Simulation summary

According to r²SCAN, HfNbIn2 (P4/mmm) has a shortest Hf–Nb bond length of 3.00 angstrom and a nearest-neighbour In–In distance of 3.00 angstrom. At the r²SCAN level, the YHf2N3(10-11) surface (P-3m1) shows an E_surf of 1.99 J m-2. At the r²SCAN level, FeCo3Ir4 (I4/mmm) shows a Fe 3d orbital occupancy per atom of 6.5, a centre of gravity of the occupied Fe 3d states with respect to the Fermi energy of -3.48 eV, a Co 3d orbital occupancy per atom of 7.6, a centre of gravity of the occupied Co 3d states with respect to the Fermi energy of -2.79 eV, an Ir 5d orbital occupancy per atom of 8.0 and a centre of gravity of the occupied Ir 5d states with respect to the Fermi energy of -3.44 eV. According to HSE06, an antimony substitutional on germanium in Ge2ON2 (Cmc2_1) (remark: further charges may be stable) has an ε(+1/−1) − Ev of 3.34 eV and an Ec − ε(+1/−1) of 1.09 eV. According to EAM (force field), CuNi4Al5 (P3m1) (at 2 GPa) (remark: doubtful: it relaxed to a cell whose proportions differ from the given one's by over 8%) has a mean atomic volume of 13.4 Å^3/atom. At the HSE06 with spin–orbit coupling level, p-type transport in WMo2Te2Se4 (P3m1) shows a 900 K Seebeck coefficient when doped to 1e+18 carriers per cubic centimeter of -126 μV K⁻¹, a 900 K Seebeck coefficient when doped to 1e+19 carriers per cubic centimeter of 406 μV K⁻¹, a 900 K Seebeck coefficient when doped to 1e+20 carriers per cubic centimeter of 300 μV K⁻¹ and a 900 K Seebeck coefficient when doped to 1e+21 carriers per cubic centimeter of 116 μV K⁻¹. According to r2SCAN+rVV10, KAs4O6I (P6/mmm) (for T = 300 K) has a lattice contribution to the thermal conductivity of 3.9 W m⁻¹ K⁻¹, an isotopically pure lattice thermal conductivity of 3.9 W m⁻¹ K⁻¹, a lattice thermal conductivity of a polycrystal with 100 nm grains of 3.5 W m⁻¹ K⁻¹, a lattice component of thermal diffusivity of 2.1 mm²/s, an isochoric heat capacity Cv of 1.83 MJ/(m³ K) and a specific-heat-weighted anharmonic phonon linewidth in percent of frequency of 3.5. At the r2SCAN+U shifted to the HSE06 gap level, BaMn(BO3)2 (R-3) shows a long-wavelength refractive index of 2.00, an ε∞ of 4.01, an optical constant n at 589 nm of 2.10, a zero-frequency electronic birefringence Δn(0) of 0.192, a Δn(589 nm) of 0.239 and an Abbe number of 13. At the HSE06 level, Rb3Ce2NdSe6 (C2/m) (remark: 4f levels left out) shows a computed E_gap of 2.91 eV. According to PBEsol, Sc7O8 (Fm-3m) has a net magnetic moment μ of 0.00 μ_B/atom. According to rVV10, RnF3 (P2_1/c) has an arithmetic mean of the Voigt and Reuss shear moduli of 8.59 GPa, an E_VRH of 22.33 GPa and an isotropic Poisson ratio (VRH) of 0.299. At the r²SCAN level, Ag4ZnAl3 (I4/mmm) shows a resistivity–mean free path product along the worst axis of 10.7 ×10⁻¹⁶ Ω m². According to N12, YbPt2Si2 (I4/mmm) has a lowest zone-center optical phonon frequency (negative if imaginary) of 66.81 cm⁻¹. At the G0W0 from r2SCAN level, CaAu4Ge2 (Cmmm) (start: r²SCAN) shows a hot-electron lifetime at 2 eV (G0W0) of 13.9 fs, a G0W0 electron inelastic mean free path at 2 eV of 9.1 nm, a hot-hole lifetime at 2 eV (G0W0) of 9.6 fs, a G0W0 hole inelastic mean free path at 2 eV of 5.5 nm and a G0W0 electron inelastic mean free path at 5 eV of 1.7 nm. At the r²SCAN level, ZnPt2O6 (P-31m) shows a Drude plasma frequency of 1.55 eV, an RMS Fermi velocity of 1.75 ×10⁵ m/s, a ρ0λ product of 37.3 ×10⁻¹⁶ Ω m², a lowest free-carrier plasma energy of 1.32 eV, a largest principal value of ωp of 1.92 eV and a ρ0λ along the best axis of 24.2 ×10⁻¹⁶ Ω m². According to r2SCAN shifted to the HSE06 gap, Cm3Re2O10 (C2/m) has a refractive index at 589 nm in a direction 29° from the a axis of 2.26, a n(589 nm) at 26° from the b axis of 2.37 and a RI at 589 nm (42° from the c axis) of 2.74. According to r2SCAN+rVV10, Au(111) on top of SrCO3(100), coincidence cell 2 (remark: this method failed a lab check: work of separation) has a work of separation of 0.542 J m-2. According to r2SCAN+rVV10, RbMgZnBr5 (C2/c) has an average net Bader charge per Rb atom of 0.85 e, an average net Bader charge per Mg atom of 1.72 e, an average net Bader charge per Zn atom of 1.04 e and an average net Bader charge per Br atom of -0.72 e. At the r2SCANh level, Ga2Si2O7 (P2_1/c) shows a computed E_gap of 5.65 eV. According to PET-OMAD-S (machine-learned potential), NbMo7 (Cmmm) has a mean atomic volume of 15.6 Å^3/atom. According to HSE06, La4As2O4S5 (P1) has an ε∞ of 5.41, a n of 2.33, a linear birefringence of 0.147, a normal-incidence reflectance below the band gap of 0.159 and an electronic polarizability of 44.9 Å³ per formula unit. At the PBEsol level, LaFe6Pd2TlSb24 (Fd-3) shows a G-modulus of 61 GPa and an elastic modulus of 152 GPa. At the r²SCAN level, YBi3Ti3O12 (Pc) shows a hull distance of 0.0 meV/atom, an atomization energy per atom of 5.76 eV atom⁻¹, a ρ of 7.21 g/cc and a formation energy with SOC of -2.577 eV atom⁻¹. According to r²SCAN, zinc hexafluorostannate (ZnSnF6) (P-31c) has a G-modulus of 29.3 GPa, an elastic modulus of 70.2 GPa, a Poisson's ratio of 0.20, a ρ of 4.79 g/cc, a bulk modulus B of 36.2 GPa and a universal elastic anisotropy index of 0.81. At the PBE+D3 level, CaCu5-type lanthanum pentanickel shows a mean atomic volume of 13.9 Å^3/atom. In experiments on LaNi5 (P6/mmm), the volume is 14.42 Å³/atom (diffraction). At the SOGGA11 level, Nb2MoNi (Fm-3m) (remark: without LO-TO splitting) shows a highest optical phonon frequency at Γ of 197 cm⁻¹. According to r2SCAN+D3(BJ), Ti4SnS7Se3 (P3m1) has a N(E) within ~0.4 eV of EF of 0.237 states/eV per atom. According to r²SCAN, Pd2ZnAl (P4/mmm) has a reflectivity at 450 nm of 33 %, a reflectivity at 550 nm of 61 %, a reflectivity at 633 nm of 80 % and a reflectivity at 650 nm of 83 %. According to r2SCAN+rVV10 with HSE06 band edges, CaSe(100) on an InN(11-20) substrate has a hole barrier from CaSe into InN of -0.09 eV and an electron barrier from InN into CaSe of 2.07 eV. According to r²SCAN, Sc2FeC2 (Pnma) has an E_f of -0.41 eV atom⁻¹. At the PBEsol level, Co4GeSi (P4/mmm) shows a ρ of 7.586 g/cc, a mean nearest-neighbour (NN) spacing of 2.267 angstrom, an a-axis lattice constant of 3.725 angstrom, a c lattice constant of 5.309 angstrom and an average Co-site bond length (4 nearest neighbors) of 2.287 angstrom. According to r²SCAN, Ag2AsSe3 (P-1) has a ρ of 5.93 g/cc, an E_hull (compound itself excluded from the hull) of 31 meV/atom and an atomization energy per atom of 2.81 eV atom⁻¹.